DFT (r2SCAN) gives Al₂O₅Ti [Pnma] a bulk modulus B0 of 152 GPa.
DFT (r2SCAN) gives Ba2ZnSe2F2 [P-4m2] a bulk modulus B0 of 53 GPa.
DFT (r2SCAN) predicts that K₂NaO₃Tl [P2₁/c] has a bulk modulus B0 of 39 GPa.
DFT (r2SCAN) predicts that Al₂BaO₁₄P₄ [P1̄] has a bulk modulus B0 of 70 GPa.
DFT (r2SCAN) gives Al₈CuO₄₈Y₂₃ [P1] a bulk modulus B0 of 147 GPa.
r²SCAN+rVV10 predicts that CePO4 [P6222] has a bulk modulus B0 of 103 GPa. Experiment gives CePO4 (P21/c) a bulk modulus of 121 GPa (polycrystal).
r²SCAN+U predicts that Al₂NiO₄ [Imma] has a bulk modulus B0 of 208 GPa.
r²SCAN+rVV10 predicts that InSm₂Te [Cmcm] has a bulk modulus B0 of 64 GPa.
DFT (r2SCAN) predicts that Pt₂Sc₃Y [Pmc2₁] has a bulk modulus B0 of 93 GPa.
DFT (r2SCAN) predicts that Au₂Ca₆Rh [P6̄2m] has a bulk modulus B0 of 42 GPa.
r²SCAN+rVV10 gives AsBiSb₂Y₄ [P2/m] a bulk modulus B0 of 68 GPa.
MACE-MPA-0 (machine-learned potential) gives YIr2GeP [I4mm] a bulk modulus B0 of 165 GPa.
DFT (r2SCAN) predicts that GeNPtSr₂ [P2₁/m] has a bulk modulus B0 of 55 GPa.
DFT (r2SCAN) predicts that In₇Pd₃ [Im3̄m] has a bulk modulus B0 of 86 GPa.
r²SCAN+U predicts that delafossite CuFeO2 [R-3m] has a bulk modulus B0 of 161 GPa. Experimentally, it has a bulk modulus of 156 GPa (3-layer polytype, powder, high-pressure XRD to 10 GPa).
DFT (r2SCAN) predicts that Nd₃SrTe₄ [P6₃mc] has a bulk modulus B0 of 53 GPa.
DFT (r2SCAN) gives GaMn₂V [Fm3̄m] a bulk modulus B0 of 103 GPa.
DFT (r2SCAN) predicts that Al₂AuIrTi₂ [P6̄m2] has a bulk modulus B0 of 160 GPa.
DFT (r2SCAN) gives B₂Ir₇Lu₃ [R3̄m] a bulk modulus B0 of 238 GPa.
DFT (PBEsol) gives MgN₃Ti₂ [Immm] a bulk modulus B0 of 249 GPa.
DFT (PBEsol) gives GeSi₅V₃ [C2] a bulk modulus B0 of 181 GPa.
r²SCAN+U gives BaCuO₃Sr [Imm2] a bulk modulus B0 of 98 GPa.
r²SCAN+rVV10 predicts that Bi₂Ca₃O [Cmcm] has a bulk modulus B0 of 46 GPa.
DFT (r2SCAN) predicts that KNaO₆TaW [R3m] has a bulk modulus B0 of 219 GPa.